Simulation summary

rhombohedral Sr<sub>2</sub>N (space group R-3m, no. 166) | r2SCAN+rVV10 | enthalpy of formation: -0.72 eV per atom
CoSn-type PtTl (0001), a different cut | r2SCAN | γ<sub>surf</sub>: 0.65 J m-2
GaAl3N4 (space group I-42m), -3% biaxial strain in the (100) plane | PBEsol | aggregate compressional wave velocity V<sub>P</sub>: 9.469 km/s | polycrystalline transverse sound velocity: 5.194 km/s | θ<sub>D</sub> from the mean sound velocity: 790.6 K
orthorhombic V<sub>3</sub>PN (space group Cmcm, no. 63) | PBEsol+DMFT at 600 K with a fixed double counting, paramagnetic | DMFT bandgap E<sub>g</sub> in the PM phase: 0.0 eV | m*/m<sub>band</sub> (DMFT): 1.3 | Sommerfeld coefficient γ per formula unit from DMFT: 11.5 mJ/(mol K²) | largest DMFT instantaneous on-site magnetic moment (z component): 1.83 μB | largest long-lived local moment along one axis in paramagnetic DMFT: 0.2 μB [measured: band gap 0 eV (filled Re3B type, a metal, no gap)]
hexagonal LiRhAs (space group P6<sub>3</sub>/mmc, no. 194) | r2SCAN | crystal density: 7.25 g/cm3 | E<sub>coh</sub>: 3.83 eV per atom | density of states at the Fermi energy: 0.46 per eV per atom
monoclinic LaHgI<sub>5</sub> (space group Cm, no. 8) | HSE06+D3 | calculated energy band gap: 2.15 eV
BaTlSn4 (space group P6/mmm) | r2SCAN | total magnetic moment per atom: 0.00 μB per atom
tetragonal URhPtGaSi (space group P4/nmm, no. 129) | r2SCAN | crystal density: 11.98 g/cm3 | ΔE vs. competing phases: -43 meV atom⁻¹ | E<sub>coh</sub>: 5.76 eV per atom | density of states at the Fermi energy: 0.58 per eV per atom
GaP | PBE | average volume per atom: 21.3 Å³ per atom [measured: volume 20.24 Å³/atom (diffraction)]
rhombohedral HfVMoC<sub>2</sub> (space group R3m, no. 160) | r2SCAN | lowest zone-center optical phonon frequency (negative if imaginary): 113.0 cm^-1
hexagonal SrTi<sub>3</sub>Sn<sub>5</sub> (space group P6/mmm, no. 191) | r2SCAN | crystal density: 6.32 g/cm3 | ΔE vs. competing phases: 72 meV atom⁻¹ | E<sub>coh</sub>: 3.95 eV per atom | density of states at the Fermi energy: 0.54 per eV per atom
orthorhombic LaNi<sub>2</sub>Rh<sub>2</sub>Si (space group Cmmm, no. 65) | r2SCAN | crystal density: 8.83 g/cm3 | ΔE vs. competing phases: 19 meV atom⁻¹ | E<sub>coh</sub>: 5.49 eV per atom | density of states at the Fermi energy: 0.57 per eV per atom
AgGaSn (space group R3m) | PBEsol | lowest zone-center optical phonon frequency (negative if imaginary): 50.29 cm^-1
orthorhombic ThSCl<sub>2</sub> (space group Pnma, no. 62) | r2SCAN+D4 | crystal density: 5.76 g/cm3
CdTe, P = 4 GPa | r2SCAN | calculated smallest valence-to-conduction band gap at the same k-point: 1.438 eV [measured: CdTe (sphalerite, F-43m) at ambient pressure: band gap 1.5 eV (at Γ)]
orthorhombic NaLi<sub>4</sub>InO<sub>4</sub> (space group Pmmn, no. 59) | HSE06 | calculated minimum vertical gap between the valence and conduction bands: 3.81 eV
monoclinic LiMnGaF<sub>7</sub> (space group Cc, no. 9) | r2SCAN+U | enthalpy of formation: -2.92 eV per atom
monoclinic LiBaMnO<sub>3</sub> (space group C2/m, no. 12) | r2SCAN+U | enthalpy of formation: -2.20 eV per atom
trigonal TaWMoP<sub>3</sub> (space group P3m1, no. 156) | PBEsol | lowest zone-center optical phonon frequency (negative if imaginary): 127.5 cm^-1 | phonon-induced electrical resistivity parallel to the basal plane at 300 K: 21.07 μΩ·cm | phonon resistivity ρ<sub>ph</sub> parallel to c at T = 300 K: 13.48 μΩ·cm | electron-phonon coupling strength λ: 0.319 | electronic mean free path ℓ at 300 K: 7.585 nm
cubic HfPd<sub>2</sub>Li (space group Fm-3m, no. 225) | PET-OMAD-S (machine-learned potential) | Hill shear modulus: 17.75 GPa | aggregate Young's modulus Y (VRH): 50.86 GPa | elastic tensor component C<sub>11</sub>: 133.1 GPa | elastic tensor component C<sub>12</sub>: 122.6 GPa | elastic tensor component C<sub>44</sub>: 37.56 GPa | polycrystalline Poisson's ratio ν (Hill average): 0.433
rhombohedral AlSe (space group R3m, no. 160), start: r²SCAN | G₀W₀@r2SCAN | minimum direct gap from r²SCAN-based G₀W₀: 3.49 eV | E<sub>g</sub>,dir − E<sub>g</sub> (G0W0 on r2SCAN): 1.09 eV
fluorite CaF<sub>2</sub> | PBEsol (remark: without LO-TO splitting) | top zone-centre optical mode: 320 cm^-1 [measured: highest zone-centre phonon 320 cm⁻¹ (fluorite, Raman spectroscopy)]
orthorhombic Li<sub>2</sub>Pt<sub>2</sub>ZnGe<sub>2</sub> (space group Pmm2, no. 25) | r2SCAN | enthalpy of formation: -0.55 eV per atom
rhombohedral HfTiN<sub>2</sub> (space group R-3m, no. 166) | r2SCAN | enthalpy of formation: -1.90 eV per atom